Within rSCAN, SnSi5C3Ge3 (P3m1, No. 156) is found to have a volume of 16 A^3/atom. InCuPd (I4mm, No. 107) was studied in DFT (r2SCAN), where its volume equals 16 A^3/atom. Within DFT-PBEsol, Ir2CrTe4 (C2/m, No. 12) is found to have a volume of 22 A^3/atom. Within r2SCAN+SOC, AgPd (Pmmn, No. 59) is found to have a volume of 16 A^3/atom. Within r2SCAN+SOC, GaIn2NSb2 (P3m1, No. 156) is found to have a volume of 26 A^3/atom. Within revPBE+D3, hcp zinc is found to have a volume of 14 A^3/atom. As measured, it has a volume of 15.21 Å³/atom (diffraction). bismuth oxyiodate (BiO(IO3)) (Pca21, No. 29) was studied in PBE0, where its volume equals 15 A^3/atom. Experimentally, it has a volume of 14.96 Å³/atom (296 K, diffraction). Within DFT-PBEsol, TlAsSe3 (P21, No. 4) is found to have a volume of 28 A^3/atom. Fe2Ba2O7 (Fd-3m, No. 227) was studied in PET-OMat-S (machine-learned potential), where its volume equals 15 A^3/atom. Within hybrid DFT (HSE06), AlScSi2 (P-3m1, No. 164) is found to have a volume of 18 A^3/atom. Al5V (P6322, No. 182) was studied in DFT (r2SCAN), where its volume equals 15 A^3/atom. HZO (HfZrO4) (P-4m2, No. 115) was studied in rev-vdW-DF2, where its volume equals 11 A^3/atom. Within DFT (r2SCAN), kesterite CZTS (at 4 GPa) is found to have a volume of 19 A^3/atom. As measured, Cu2ZnSnS4 (I-4) at ambient pressure has a volume of 20.02 Å³/atom (293 K, diffraction). Ba3GeO4 (P4/mmm, No. 123) was studied in DFT-PBEsol, where its volume equals 19 A^3/atom. Within r2SCAN+D3(BJ)-ATM, C7H5Br2NO2 (P-1, No. 2) is found to have a volume of 12 A^3/atom. In experiments on C7H5Br2NO2 (P-1), the volume is 12.35 Å³/atom (293 K, diffraction). rubidium iodate (RbIO3) (Pmn21, No. 31) was studied in DFT (r2SCAN), where its volume equals 19 A^3/atom. Experiment gives RbIO3 (Pm-3m) a volume of 18.47 Å³/atom (diffraction). Within BEEF-vdW, chalcopyrite ZnSnAs2 (I-42d) is found to have a volume of 27 A^3/atom. As measured, it has a volume of 25.04 Å³/atom (diffraction). Within DFT-PBEsol, AlB2-type niobium diboride (P6/mmm, No. 191) (+0.8% biaxial strain in the (10-10) plane) is found to have a volume of 9 A^3/atom. Within DFT (LDA), MgCd2PbSSe3 (Pm) is found to have a volume of 26 A^3/atom. Within r2SCAN+U, FeZnBiO5 (P21/c, No. 14) is found to have a volume of 14 A^3/atom. Sr2VO9As2 (Cc, No. 9) was studied in r2SCAN+U, where its volume equals 13 A^3/atom. Within r2SCAN+D3(BJ), TaTiHf4Si4 (P4/m) is found to have a volume of 17 A^3/atom. SnCu2Gd2 (P4/mbm, No. 127) was studied in DFT (r2SCAN), where its volume equals 21 A^3/atom. Within hybrid DFT (HSE06), Y3Ga4N7 (R3m, No. 160) is found to have a volume of 14 A^3/atom.